At the DFT (PBEsol) level, Heusler DyPd2Bi (compare: mixture) (remark: 4f levels left out) shows a volume in PBEsol of 19.82 Å³ per atom and a formation energy in PBEsol of -0.761 eV per atom.

At the HSE06@PBE level, tetragonal LaNbO4 (lanthanum niobate) [P-4m2] shows a theoretical band gap of 3.43 eV. When LaNbO4 (monoclinic fergusonite, C2/c) is measured, the band gap is 4.35 eV (powder, UV-vis diffuse reflectance).

At the DFT (PBE) level, RbNaSe [F-43m] shows a theoretical smallest direct gap of 1.895 eV.

At the r2SCAN meta-GGA level, Heusler ScNi2Sn [Fm-3m] shows a density of 7.768 g/cm³, a mean distance to the nearest neighbour of 2.692 Å, a lattice constant a of 6.217 Å and a mean distance from the Sc site to its 8 nearest neighbours of 2.692 Å. Measurements on it find a = 6.228 Å (diffraction).